First-principles data

r2SCAN gives Al2Zn4Ag3 (C2/m, No. 12) a lattice constant a of 12.15 Å, a lattice constant b of 3.863 Å and a lattice constant c of 6.421 Å.
r2SCAN predicts that Al3CuPd2 (P-3m1, No. 164) has a lattice constant a of 4.271 Å, a lattice constant c of 5.242 Å, a density of 7.167 g/cm³ and a mean distance to the nearest neighbour of 2.597 Å.
revTPSS predicts that α-MgH2 (P42/mnm) has a lattice constant a of 4.459 Å and a lattice constant c of 2.997 Å. In the lab, it shows a = 4.518, c = 3.021 Å (rutile, powder, synchrotron XRD).
SCAN predicts that Nb2SnC MAX phase (P63/mmc) has a lattice constant a of 3.266 Å and a lattice constant c of 13.663 Å. Experimentally, Nb2SnC (P63/mmc) has a = 3.2, c = 13.8 Å.
BLYP gives CuBaB2O5 (C2, No. 5) a lattice constant a of 6.553 Å, a lattice constant b of 9.348 Å, a lattice constant c of 4.211 Å and a cell angle β of 96.70 degrees. In the lab, CuBaB2O5 (C2) shows a = 6.485, b = 9.165, c = 3.971 Å (on the paper's own axes).
r2SCAN gives ordered Hg0.75Zn0.25Te (Amm2, No. 38) (at 4 GPa) a lattice constant a of 4.444 Å, a lattice constant b of 8.913 Å, a lattice constant c of 12.56 Å, a density of 7.856 g/cm³, a mean distance to the nearest neighbour of 2.682 Å and a shortest distance from Hg to its first shell of neighbours of 2.749 Å.
HSE06 predicts that a Ca-on-Pt substitution (Ca_Pt) (site 3 of 3) in PtS (P4_2/m, No. 84) (3.12% Ca) has a lattice constant a of 6.459 Å, a lattice constant c of 6.637 Å, a mean distance from the doped site to its 4 nearest neighbours of 2.637 Å and a change in volume per atom of 1.448 %.
r2SCAN gives Al2InN3 (P-3m1, No. 164) a lattice constant a of 3.001 Å, a lattice constant c of 7.454 Å, a density of 6.021 g/cm³, a mean distance to the nearest neighbour of 2.096 Å, a shortest distance from In to its first shell of neighbours of 2.268 Å and a longest distance from In to its first shell of neighbours of 2.268 Å.
r2SCAN gives a Pt-on-Sn substitution (Pt_Sn) in Sn2Ir (Fm-3m, No. 225) (1 in 16) a lattice constant a of 6.339 Å, a mean distance from the doped site to its 4 nearest neighbours of 2.742 Å and a change in volume per atom of -1.060 %.
HSE06 gives RbAg2SbS4 (P3221) a lattice constant a of 6.708 Å and a lattice constant c of 16.863 Å. Experiment gives it a = 6.63, c = 16.7 Å (diffraction).
PBEsol gives In4NPBi2 (P3m1) (at 8 GPa) a lattice constant a of 3.354 Å, a lattice constant c of 18.25 Å, a density of 8.617 g/cm³, a mean distance to the nearest neighbour of 2.523 Å, a shortest distance from In to its first shell of neighbours of 2.091 Å and a longest distance from In to its first shell of neighbours of 3.354 Å.
PBEsol gives a Bi-on-Nb substitution (Bi_Nb) (site 2 of 2) in alpha-Nb2C (Pnma, No. 62) (1 in 16) a lattice constant a of 10.98 Å, a lattice constant b of 3.100 Å, a lattice constant c of 4.955 Å, a mean distance from the doped site to its 3 nearest neighbours of 2.470 Å and a change in volume per atom of 2.005 %.
r2SCAN predicts that ScZr4 (I4/m) has a lattice constant a of 7.208 Å, a lattice constant c of 4.505 Å, a density of 5.814 g/cm³ and a mean distance to the nearest neighbour of 3.202 Å.
HSE06 predicts that BiMgNaO4 (I-4, No. 82) (at 20 GPa) has a lattice constant a of 5.308 Å, a lattice constant c of 5.672 Å, a density of 6.655 g/cm³, a mean distance to the nearest neighbour of 1.952 Å and a mean distance from the Bi site to its 4 nearest neighbours of 1.971 Å.
vdW-DF3-opt2 predicts that ZnSb2O6 (P4_2/mnm, No. 136) has a lattice constant a of 4.711 Å and a lattice constant c of 9.397 Å. In experiments on it, a = 4.66, c = 9.24 Å (tetragonal).
HSE06 predicts that LaMgNO (Pmc2_1, No. 26) has a lattice constant a of 3.965 Å, a lattice constant b of 6.080 Å, a lattice constant c of 5.423 Å, a density of 4.908 g/cm³ and a mean distance to the nearest neighbour of 2.123 Å.
r2SCAN gives RuCr8 (I4/mmm, No. 139) (+1.5% biaxial strain in the (001) plane) a lattice constant a of 8.678 Å, a lattice constant c of 2.818 Å, a density of 8.091 g/cm³, a mean distance to the nearest neighbour of 2.425 Å, a shortest distance from Ru to its first shell of neighbours of 2.550 Å and a longest distance from Ru to its first shell of neighbours of 2.910 Å.
r2SCAN predicts that Tl2Cd3Sb3 (P-1, No. 2) has a lattice constant a of 4.933 Å, a lattice constant b of 9.094 Å and a lattice constant c of 12.03 Å.
r2SCAN gives a Sr-on-Ba substitution (Sr_Ba) in HfBa6O8 (Fm-3m, No. 225) (1 in 12) a lattice constant a of 10.71 Å, a mean distance from the doped site to its 6 nearest neighbours of 2.643 Å and a change in volume per atom of -1.277 %.
PBE0 gives IrS2 (Pnma) a lattice constant a of 19.739 Å, a lattice constant b of 3.572 Å and a lattice constant c of 5.623 Å. Experimentally, it has a = 19.791, b = 3.567, c = 5.624 Å (diffraction, on the paper's own axes).
rev-vdW-DF2 gives Mn2TiS6 (C2/m, No. 12) (at 2 GPa) a lattice constant a of 14.07 Å, a lattice constant b of 3.281 Å, a lattice constant c of 7.013 Å, a density of 3.757 g/cm³, a mean distance to the nearest neighbour of 2.319 Å and a shortest distance from Ti to its first shell of neighbours of 2.397 Å.
HSEsol predicts that hexagonal LaBr3 has a lattice constant a of 7.954 Å and a lattice constant c of 4.453 Å. Measurements on it find a = 7.965, c = 4.512 Å.
PBEsol gives USb (Fm-3m, No. 225) a lattice constant a of 6.092 Å, a density of 10.57 g/cm³, a mean distance to the nearest neighbour of 3.046 Å and a shortest distance between two atoms of 3.046 Å. As measured, it has a = 6.19 Å (NaCl type, x-ray diffraction) and a density of 9.98 g/cm³ (NaCl type).
rVV10 predicts that CaGe3S4 (Pm) has a lattice constant a of 4.082 Å, a lattice constant b of 3.890 Å, a lattice constant c of 11.32 Å, a density of 3.569 g/cm³, a mean distance to the nearest neighbour of 2.572 Å and a β of the conventional cell of 91.63 °.
HSE06 gives TiCaF6 (R-3m, No. 166) a lattice constant a of 7.005 Å, a lattice constant c of 6.945 Å, a density of 3.408 g/cm³ and a mean distance to the nearest neighbour of 1.947 Å.
r2SCAN predicts that MoAs2 (Cmc2_1, No. 36) has a lattice constant a of 3.276 Å, a lattice constant b of 11.77 Å, a lattice constant c of 5.322 Å, a density of 7.957 g/cm³, a mean distance to the nearest neighbour of 2.466 Å and a shortest distance from As to its first shell of neighbours of 2.404 Å.
PBEsol predicts that hexagonal PbPt has a lattice constant a of 4.301 Å. Measurements on it find a = 4.25, c = 5.46 Å (NiAs type (B8)).
r2SCAN predicts that FeLa2MgO6 (C2/m, No. 12) has a lattice constant a of 9.415 Å, a lattice constant b of 5.430 Å, a lattice constant c of 5.505 Å, a density of 6.565 g/cm³, a mean distance to the nearest neighbour of 2.003 Å and a β of the conventional cell of 125.3 °.
r2SCAN gives Zr3TiC2Sn2 (P3m1) (+1.2% uniaxial strain along [11-20]) a lattice constant a of 3.331 Å, a lattice constant c of 14.38 Å, a density of 6.958 g/cm³, a mean distance to the nearest neighbour of 2.451 Å, a shortest distance from Ti to its first shell of neighbours of 2.180 Å and a longest distance from Ti to its first shell of neighbours of 2.204 Å.
r2SCAN gives GeSi2O6 (C2/c, No. 15) a lattice constant a of 10.50 Å, a lattice constant b of 11.03 Å, a lattice constant c of 5.120 Å, a density of 2.865 g/cm³, a mean distance to the nearest neighbour of 1.628 Å and a β of the conventional cell of 118.5 °.
r2SCAN gives LiAuCa (Imm2, No. 44) (at 6 GPa) a lattice constant a of 4.340 Å, a lattice constant b of 7.217 Å, a lattice constant c of 7.497 Å, a density of 6.901 g/cm³, a mean distance to the nearest neighbour of 2.706 Å and a shortest distance from Li to its first shell of neighbours of 2.537 Å.
PBE+D3 predicts that KZn4B3O9 (P2/c, No. 13) has a lattice constant a of 6.929 Å, a lattice constant b of 5.016 Å, a lattice constant c of 12.539 Å and a cell angle β of 92.88 degrees.